Within DFT-r2SCAN, LiRh₃ (Imm2, no. 44) is found to have an intrinsic resistivity at 300 K of 11.0 μΩ cm. Within r²SCAN+SOC, C₂CaO₆V (R3̄, no. 148) is found to have a V orbital magnetic moment (spin quantization axis along c) of -0.025 μB and a μ_orb of V (spins ∥ a) of -0.027 μB. As₂Ca₃InN (Immm, no. 71) was studied in r²SCAN+SOC (remark: The undoped crystal's own electrons and holes change the coefficient by 10 μV/K or more up to 10¹⁹ per cm³ at 300 K, up to 10²⁰ at 600 K and up to 10²⁰ at 900 K, and the second set's often at heavier doping and lower temperature too. Those values, of which some even have their sign reversed, hang on the gap, and on giving electrons and holes the same relaxation time. r2SCAN usually makes a gap too narrow. HSE06 gives these bands a gap of 0.02 eV), where its undoped thermopower at 300 K with ∇T along a equals 94 uV/K, its undoped thermopower at 600 K with ∇T along a equals 1 uV/K, its undoped thermopower at 900 K with ∇T along a equals -40 uV/K, its thermopower S (undoped, b direction, 300 K) equals -127 uV/K, its thermopower S (undoped, b direction, 600 K) equals -138 uV/K and its thermopower S (undoped, b direction, 900 K) equals -140 uV/K. Within DFT-HSE06, interstitial C in Zr₁₈.₁₈Al₁₈.₁₈O₆₃.₆₄ glass (remark: this method missed its lab check; a learned potential made the glass) is found to have a standard deviation of the vertical +3 → +4 trap level above the valence band edge, taken over sites of 0.54 eV, a standard deviation of the vertical +1 → +2 trap level above the valence band edge, taken over sites of 0.50 eV, a standard deviation of the vertical +1 → 0 trap level above the valence band edge, taken over sites of 0.34 eV, a standard deviation of the vertical 0 → +1 trap level above the valence band edge, taken over sites of 0.33 eV, a standard deviation of the vertical -1 → 0 trap level above the valence band edge, taken over sites of 0.47 eV and a standard deviation of the vertical -1 → -2 trap level above the valence band edge, taken over sites of 0.47 eV. Al₃Cr₄ (I4/mmm, no. 139) (ε_biax = +1.6% in the (001) plane) was studied in DFT-PBEsol (remark: doubtful), where its atomic volume equals 12.8 Å^3/atom. Within HSE06+D3(BJ), Hf2TeSeS8 (P-1) is found to have a calculated band gap E_g of 0.92 eV. Within r²SCAN+rVV10, amorphous Hf73Si27 oxide (remark: a learned potential made the glass) is found to have a mass density of 7.466 g/cm3, a Young's modulus (Y) of 118.225 GPa, an average number of nearest neighbors per cation of 5.683, a mean nearest-neighbour bond distance of 2.012 Å and a formation energy of -3.489 eV/atom. Within DFT-r2SCAN, Ca₂CuNi (Amm2, no. 38) is found to have a magnitude of C_Q(Cu) of 15.7 MHz and a highest NQR transition frequency for Cu of 8.93 MHz. AsSe₂ (C2/m, no. 12) was studied in DD-r²SCANH with spin-orbit coupling, where its calculated band gap E_g equals 1.16 eV. Within DFT-r2SCAN, AsLiNa₂Se₄ (I4̄, no. 82) is found to have an atomic volume of 25.8 Å^3/atom. K2SnTa6Br18 (R-3) was studied in r²SCAN+rVV10, where its ΔH_f equals -1.16 eV/atom. Within r²SCAN+rVV10, Pb₂Se₈U₃ (C2/m, no. 12) is found to have a first-neighbor distance r(U–Se) of 2.76 Å and a first-neighbor distance r(Pb–Se) of 3.03 Å. 67.4SiO₂-22.1SrO-10.5Al₂O₃ glass (mol%) was studied in r²SCAN+rVV10 (remark: a learned potential made the glass; this method failed its lab check; its conductivities tend to be low), where its κ_AF at 600 K equals 0.917 W/(m K). Within HSE06+D3, nitrogen (P2₁, no. 4) (under 4 GPa) is found to have an atomic volume of 14.9 Å^3/atom. CuNbRu (P6₃/mmc, no. 194) was studied in MACE-MPA-0 (machine-learned potential), where its arithmetic mean of the Voigt and Reuss shear moduli equals 60.32 GPa, its polycrystalline Young's modulus (Hill) equals 166.6 GPa, its C11 equals 340.9 GPa, its C12 equals 215.5 GPa, its C13 equals 131.7 GPa and its C33 equals 455.3 GPa. BaCl₆CrNa (P312, no. 149) was studied in r²SCAN+U+rVV10, where its calculated band gap E_g equals 2.98 eV. Within HSE06+SOC, positive charge carriers (holes) in BiO₆SbW (C2, no. 5) is found to have a Seebeck coefficient at 600 K and a carrier concentration of 1e+18 cm⁻³ of 719 uV/K, a Seebeck coefficient at 600 K and a carrier concentration of 1e+19 cm⁻³ of 520 uV/K, a Seebeck coefficient at 600 K and a carrier concentration of 1e+20 cm⁻³ of 323 uV/K and a Seebeck coefficient at 600 K and a carrier concentration of 1e+21 cm⁻³ of 131 uV/K. Cl₂HgITl (P2₁/m, no. 11) was studied in r²SCAN+rVV10, where its ΔH_f equals -0.81 eV/atom. Within r²SCAN+rVV10 with HSE06 band edges, Zn on Mg's site in NiAs-type MgTe (P63/mmc) (in the growth that favours it most) is found to have an energy of defect formation with the Fermi level at the gap centre of 0.81 eV. Within DFT-HSE06, Ag₃ClF₅ (C2/m, no. 12) is found to have a magnitude of the largest Ag magnetic moment within atomic spheres of 0.57 μB and a magnitude of the largest F magnetic moment within atomic spheres of 0.15 μB. Within r²SCAN+rVV10, USnSe3 (P21/m) is found to have an energy separation between the spin-up and spin-down valence band maxima of 0.01 eV and a spin splitting between the conduction band edges of 0.97 eV. As₃Ca₂ClO₁₂Pb₃ (P6₃/m, no. 176) was studied in r²SCAN+SOC, where its hole-band spin splitting equals 0.00 meV, its valence-band spin-splitting coefficient α equals 0.00 eV Å, its conduction-band spin splitting equals 0.00 meV and its spin-splitting strength α in the conduction band equals 0.00 eV Å. Within DFT-r2SCAN, Ti2MnIr2CuAl2 (P-4m2) is found to have a Ti 3d partial density of states at the Fermi level per eV per Ti atom of 0.32, a Mn 3d partial density of states at the Fermi level per eV per Mn atom of 0.41, an Ir 5d partial density of states at the Fermi level per eV per Ir atom of 0.22, a Cu 3d partial density of states at the Fermi level per eV per Cu atom of 0.15 and an Al 3p partial density of states at the Fermi level per eV per Al atom of 0.18. ScUO4 (P21/c) was studied in r²SCAN+U, where its elastic stiffness constant C11 equals 241 GPa, its elastic stiffness constant C12 equals 128 GPa, its elastic stiffness constant C13 equals 133 GPa, its elastic stiffness constant C22 equals 187 GPa, its elastic stiffness constant C23 equals 137 GPa and its elastic stiffness constant C33 equals 317 GPa. Cs₃Nb₅O₁₄ (P31m, no. 157) was studied in r²SCAN+SOC, where its hole-band spin splitting equals 0.00 meV and its conduction-band spin splitting equals 0.00 meV. Within DFT-r2SCAN, fluorite-type Ga₂Pt (Fm3̄m, no. 225) (under uniaxial strain of +2% in the [001] direction) is found to have an intrinsic resistivity at 300 K of 11.1 μΩ cm. Experiment gives unstrained Ga2Pt (Fm-3m) a resistivity of 19.05 μΩ cm (single crystal, 293 K, four-probe). Within DFT-r2SCAN, B20 FeGe (P213) is found to have an interband contribution to ε_2 at 3 eV of 17 and an interband contribution to ε_2 at 5 eV of 15. amorphous Ti59La41 oxide was studied in r²SCAN+rVV10 (remark: a learned potential made the glass), where its 300 K min. thermal conductivity (Cahill-Pohl) equals 0.94 W/(m K), its Cahill minimum lattice thermal conductivity κ_min at high temperature equals 1.1 W/(m K), its P-wave velocity V_P equals 5.39 km s⁻¹ and its transverse sound speed c_T equals 2.69 km s⁻¹. Within DFT-r2SCAN, GaIrSc₂ (P4/mmm, no. 123) is found to have a free-carrier plasma frequency of 3.85 eV, a square root of the mean-square Fermi velocity of 4.89 ×10⁵ m/s, a ρ_0λ product of 17.4 ×10⁻¹⁶ Ω m², a minimum plasma frequency of 3.19 eV, a ħω_p (max) of 4.13 eV and a ρ_0λ along the best axis of 14.5 ×10⁻¹⁶ Ω m². C15H8Cl5NO (P-1) was studied in r²SCAN+rVV10, where its effective hole mass 9° away from the [111] direction equals 19 m₀. GdInO₂ (P4/nmm, no. 129) was studied in DFT-r2SCAN, where its ΔH_f equals -2.41 eV/atom. TmAgSe2 (P212121) was studied in DFT-r2SCAN, where its electron occupation of the 4d subshell per silver atom equals 9.8, its normalized first moment of the occupied Ag 4d projected density of states about the VBM equals -3.60 eV, its electron occupation of the 5d subshell per thulium atom equals 1.8, its electron occupation of the 4p subshell per selenium atom equals 4.8 and its normalized first moment of the occupied Se 4p projected density of states about the VBM equals -2.78 eV.